DFT results

tetragonal BePbS4Zn2 (space group No. 121) by DFT-HSE06 → lowest q = 0 optical phonon frequency ν_opt (minus sign if imaginary) 67.72 cm^-1
cubic AlCuNiTi (space group No. 216), biaxial ε∥ = -0.5%, (001) plane by DFT-HSE06 → lowest q = 0 optical phonon frequency ν_opt (minus sign if imaginary) 131.6 cm^-1
orthorhombic AuSnTiZn (space group No. 47) by SG4 → lowest q = 0 optical phonon frequency ν_opt (minus sign if imaginary) 55.01 cm^-1
rhombohedral Hf2N2Ti (space group No. 166), sheared by +2.25% between the [0001] and [1-100] axes by DFT-PBEsol → lowest q = 0 optical phonon frequency ν_opt (minus sign if imaginary) 73.68 cm^-1
rhombohedral perovskite lanthanum aluminate, biaxial ε∥ = -1.5%, (0001) plane by DFT-PBEsol → lowest q = 0 optical phonon frequency ν_opt (minus sign if imaginary) -59.70 cm^-1, direction-averaged optical dielectric constant 4.806, n_avg (long-wavelength limit, mean over directions) 2.192, birefringence Δn (ne − no) -0.013; vs measured: unstrained LaAlO3 (R-3c): refractive index = 2 (single crystal, at 611 nm); unstrained LaAlO3 (perovskite, R-3c): electronic permittivity = 4.51 (single crystal, FTIR reflectivity with factorized TO-LO fit)
β-Cu3Ti by PET-OMAD-S (machine-learned potential) → lowest q = 0 optical phonon frequency ν_opt (minus sign if imaginary) 112.8 cm^-1
tetragonal AgAl3FeMn (space group No. 139) by PET-OMat-S (machine-learned potential) → lowest q = 0 optical phonon frequency ν_opt (minus sign if imaginary) 38.65 cm^-1
hexagonal Hg3Ni2Zr (space group No. 191) by DFT-HSE06 → lowest q = 0 optical phonon frequency ν_opt (minus sign if imaginary) -58.04 cm^-1